{"formula": "GaB2N2P", "sg": "I-4m2", "case": "+1.2% (001) biaxial strain", "xc": "PBEsol", "hole mass (harmonic mean over directions) [m_e]": 0.341, "shear modulus (Hill average) [GPa]": 158.8, "Young's modulus (Hill average) [GPa]": 377.0, "elastic constant C11 [GPa]": 421.7, "elastic constant C12 [GPa]": 33.43}
{"formula": "SnIn3", "sg": "I4/mmm", "xc": "PET-OMat-S (machine-learned potential)", "elastic constant C44 [GPa]": 10.05, "highest zone-centre vibration of the computed cell [cm⁻¹]": 99.81, "Poisson's ratio (Hill average)": 0.437}
{"formula": "B32 lithium aluminide", "xc": "LDA", "density of states within about 0.2 eV of the Fermi level [states/eV per atom]": 0.180, "mean Fermi velocity [10⁵ m/s]": 5.555}
{"formula": "BeDySi", "sg": "P6_3/mmc", "case": "(10-11) surface", "xc": "r2SCAN", "surface energy [J/m²]": 1.8}
{"formula": "RbCl5", "sg": "P6_3/mmc", "xc": "r2SCAN+rVV10", "density [g/cm³]": 2.41, "energy above competing phases [meV/atom]": 56, "cohesive energy [eV/atom]": 2.11}
{"formula": "L12 MnPt3", "case": "moments aligned ferromagnetically", "xc": "PBE", "volume [Å³ per atom]": 15, "measured": "MnPt3 (Pm-3m): volume 14.83 Å³/atom (diffraction)"}
{"formula": "body-centered tetragonal indium", "xc": "LDA+SOC", "calculated band gap [eV]": 0.0, "measured": "band gap 0 eV (a metal, no gap)"}
{"formula": "4H-Ag", "sg": "P63/mmc", "case": "-1.5% biaxial strain in the (0001) plane", "xc": "PBEsol", "resistivity from phonons at 300 K (in the basal plane) [μΩ cm]": 1.662, "resistivity from phonons at 300 K (along c) [μΩ cm]": 1.755, "electron-phonon coupling constant λ": 0.124, "electrons' mean free path at 300 K [nm]": 51.34, "measured": "unstrained Ag (Fm-3m): resistivity 1.6 μΩ cm (300 K), electron–phonon coupling constant 0.13 (recommended thermodynamic lambda); unstrained Ag (fcc, Fm-3m): resistivity 1.61 μΩ cm (298 K)"}
{"formula": "Al2PSb", "sg": "P-4m2", "case": "+1.5% uniaxial strain along [001]", "xc": "PBEsol on HSE06 bands + SOC", "hole mobility at 300 K (across the stress, on average) [cm²/(V s)]": 775.8}
{"formula": "HoPtSb", "sg": "F-43m", "xc": "r2SCAN", "volume [Å³ per atom]": 23}
{"formula": "BeGaReO6", "sg": "P21212", "xc": "r2SCAN+rVV10", "density [g/cm³]": 5.22, "energy above competing phases [meV/atom]": 51, "cohesive energy [eV/atom]": 5.60}
{"formula": "zinc(II) selenide", "sg": "P4/nmm", "case": "+3% (001) biaxial strain", "xc": "r2SCAN+D3(BJ)", "lowest optical phonon at the zone centre (negative if imaginary) [cm⁻¹]": 81.78}
{"formula": "WTeSe", "sg": "Pm", "xc": "HSE06", "calculated band gap [eV]": 1.5}
{"formula": "In2GaN3", "sg": "Immm", "xc": "PBEsol", "lowest optical phonon at the zone centre (negative if imaginary) [cm⁻¹]": -156.6}
{"formula": "RuZrSr2O6", "sg": "I4/m", "case": "at p = 3 GPa", "xc": "PBEsol", "lattice constant a [Å]": 5.601, "lattice constant c [Å]": 8.041, "density [g/cm³]": 6.104, "mean distance to the nearest neighbour [Å]": 2.099, "shortest distance from Zr to its first shell of neighbours [Å]": 2.055, "longest distance from Zr to its first shell of neighbours [Å]": 2.056}
{"formula": "Ni4CoTh", "sg": "R-3m", "case": "double counting: fixed, kelvin: 600", "xc": "PBEsol+DMFT at 600 K with a fixed double counting", "magnetic ions' share of the states at the poorer edge of the gap by DMFT, taken as 0 if there is no gap or a wide band sets it [%]": 0.0}